Calculations on Al2AgNi3Hf2 (P3m1, trigonal) with r²SCAN yield a DOS at E_F with SOC of 0.26 per eV per atom.
With r²SCAN, we obtain for Ga12CrLa4 (Im-3m, cubic) a max. atomic-sphere spin moment m_s of 3.68 Bohr magnetons.
Calculations on TaIrO4 (I41md, tetragonal) (at a temperature of 600 K) with r²SCAN yield a κ_L ∥ a (within one 100 nm grain) of 4.7 W m-1 K-1, a b-axis lattice thermal conductivity of a single 100 nm grain of 4.7 W m-1 K-1 and a c-axis lattice thermal conductivity of a single 100 nm grain of 4.1 W m-1 K-1.
With r²SCAN, we obtain for GaPd4Ba2Ge3 (P-4m2, tetragonal) an electric field gradient V_zz at Ba of 2.25 ×10²¹ V/m², an EFG asymmetry parameter η at the Ba site of 0.45, an absolute value of the nuclear quadrupole coupling constant of barium of 12.8 MHz, a position of the highest-frequency peak in the barium NQR spectrum of 6.62 MHz, an electric field gradient V_zz at Ga of -0.76 ×10²¹ V/m² and an EFG asymmetry parameter η at the Ga site of 0.00.
Calculations on CuAg3F8 (C222, orthorhombic) with r2SCAN with spin–orbit coupling yield a net spin magnetization of 0.12 T.
Calculations on AgPdSrBa (F-43m, cubic) with LDA yield an average volume per atom of 26.6 A^3/atom.
Calculations on NiZr2GeSi (C2/m, monoclinic) with r²SCAN yield a 4d-projected local density of states at the Fermi level per eV per zirconium atom of 1.05, a 3d-projected local density of states at the Fermi level per eV per nickel atom of 0.60, a 4s-projected local density of states at the Fermi level per eV per germanium atom of 0.007, a 4p-projected local density of states at the Fermi level per eV per germanium atom of 0.14 and a 3p-projected local density of states at the Fermi level per eV per silicon atom of 0.16.
Calculations on Sc10Sn3As3 (P-62m) with r²SCAN yield an average Sc Bader charge of 1.29 e, an average Sn Bader charge of -2.24 e and an average As Bader charge of -2.07 e.
Calculations on TiCdNa2O4 (I-4, tetragonal) with PBEsol yield a K_0 of 65 GPa.
With r²SCAN, we obtain for Al2GaB28 (P1, triclinic) an E_form of -0.02 eV/atom.
Calculations on Mg2BN2Br (C2/c, monoclinic) with r²SCAN yield a lowest optical-branch frequency at the BZ center (negative for an imaginary mode) of 66.59 cm^-1.
Calculations on TiTl2NaCl6 (P-1, triclinic) with r2SCAN+U+rVV10 shifted to the HSE06 gap yield a n(589 nm, E nearly ⊥ ac) of 1.97, a refractive index (589 nm, 10° from c) of 1.97 and a refractive index at 589 nm in a direction 29° from the a axis of 1.98.
Calculations on Sn4TlSe8 (R-3m, rhombohedral) with r2SCAN+rVV10 yield a K_0 of 22 GPa.
Calculations on Cu7Ag3 (110) (P4/mmm, tetragonal) (6.0-Å-thick slab) with HSE06 (remark: doubtful: it includes the strain energy of another functional's geometry) yield a specific surface energy of 1.13 J m-2.
With r²SCAN, we obtain for Ga4Fe4MnCd3S16 (P-42m, tetragonal) (remark: the magnetic order is undecided) a total magnetic moment per atom of 0.18 Bohr magnetons per atom.
Calculations on Al12Re (Im-3, cubic) with r²SCAN yield an elastic shear modulus of 86 GPa and an E-modulus of 202 GPa.
With r2SCAN with spin–orbit coupling, we obtain for SnGe4Te4Se (R3m, rhombohedral) (remark: The undoped crystal's own electrons and holes change the coefficient by 10 μV/K or more up to 10¹⁸ per cm³ at 600 K and up to 10¹⁹ at 900 K, and the second set's often at heavier doping and lower temperature too. Those values hang on the gap, and on giving electrons and holes the same relaxation time. r2SCAN usually makes a gap too narrow. HSE06 gives these bands a gap of 0.61 eV) an undoped a-axis Seebeck coefficient at 300 K of 197 uV/K, an undoped a-axis Seebeck coefficient at 600 K of 80 uV/K and an undoped a-axis Seebeck coefficient at 900 K of 40 uV/K.
With r2SCAN+rVV10 shifted to the HSE06 gap, we obtain for C17H15ClO5 (P-1, triclinic) a zero-frequency electronic refractive index of 1.79, an optical permittivity ε_opt of 3.19, a refractive index at a wavelength of 589 nm of 1.84, a birefringence Δn at long wavelengths of 0.377, a birefringence (λ = 589 nm) of 0.449 and an Abbe number V_d of 17.
With r²SCAN, we obtain for amorphous Ni80Al14P6 (remark: a learned potential made the glass; some cells are partly ordered; this method failed its lab check) a vibrational thermal conductivity at 300 K of 0.88 W m-1 K-1.
Calculations on Mg4ScY5 (100) (P4/mmm, tetragonal) (Sc0.5Mg1.5 (out of ScMg4) termination above 5 Y and, on the other side, Sc0.5Mg2.5 (out of ScMg4) termination above 5 Y) with r²SCAN yield a surface energy averaged over both terminations of 1.06 J m-2 and a mean tensile surface stress averaged over in-plane directions of 1.2 N/m.
With r²SCAN, we obtain for In3Ru (P42/mnm, tetragonal) a highest lattice vibrational frequency of 266 cm^-1, a frequency of the highest longitudinal optical (LO) mode at the Γ point of 266 cm^-1, an average phonon frequency ⟨ω⟩ of 132 cm^-1, a Debye temp. (from avg. phonon frequency) of 254 K, a width of the widest forbidden frequency range between phonon bands of 0 cm^-1 and a zero-point energy correction of 24.6 meV atom⁻¹. As measured, In3Ru (P42/mnm) has a Debye temperature of 258 K (single crystal, calorimetric, specific heat).
Calculations on Zn4P6ON12 (I-43m, cubic) with r²SCAN yield an electric field gradient V_zz at Zn of -3.28 ×10²¹ V/m², an EFG asymmetry parameter η at the Zn site of 0.00, an absolute value of the nuclear quadrupole coupling constant of zinc of 9.67 MHz, a position of the highest-frequency peak in the zinc NQR spectrum of 2.90 MHz, an electric field gradient V_zz at P of -0.92 ×10²¹ V/m² and an EFG asymmetry parameter η at the P site of 0.00.
Calculations on SnMgAsP (I212121, orthorhombic) with r²SCAN yield a powder SHG coefficient of 63.1 pm/V, a max. d_SHG (all polarizations parallel) of 86.2 pm/V and a nonlinear optical Miller delta δ_M of 0.131 pm/V.
Calculations on Ga2Cu9Sr3 (Immm, orthorhombic) with r²SCAN yield an electric field gradient V_zz at Ga of 10.2 ×10²¹ V/m², an EFG asymmetry parameter η at the Ga site of 0.12, an absolute value of the nuclear quadrupole coupling constant of gallium of 42.4 MHz and a position of the highest-frequency peak in the gallium NQR spectrum of 21.2 MHz.